Calculated properties

formula  symmetry  system  theory  cell volume per atom [Å^3/atom]  measured
C2H6Zn  P21/c  at 2 GPa  PET-OMat-S+D3(BJ) (machine-learned potential)  8.3  -
Te  Pm-3m  at 1.5 GPa  HSE06  30.7  Te (P3121) at ambient pressure: volume 33.94 Å³/atom (diffraction)
stannite-type Cu2HgGeS4  -  +1% biaxial strain in the (110) plane  r2SCAN  20.1  unstrained Cu2HgGeS4 (I-42m): volume 19.84 Å³/atom (diffraction)
zinc-blende MgSe  -  -  HSE06+D3  25.2  -
YCuO3  P63cm  -  r2SCAN  12.2  -
TiZnBi  I4/mmm  -  r2SCAN  20.4  -
MgTiAg4  Cmmm  -1.5% uniaxial strain along [100]  HSE06  17.1  -
La2GeTe4  C2/m  -  r²SCAN+rVV10  36.0  -
AlSb  R-3m  at 2 GPa  r2SCAN  21.9  AlSb (F-43m) at ambient pressure: volume 28.86 Å³/atom (diffraction)
Ba2SrRuS6  I4/m  at 1.5 GPa  PBEsol  23.5  -
C24H31BN9Tl  R3m  -  r²SCAN+rVV10  9.7  -
full-Heusler Mn2VGa  -  -  B3LYP  15.2  volume 14.15 Å³/atom (diffraction)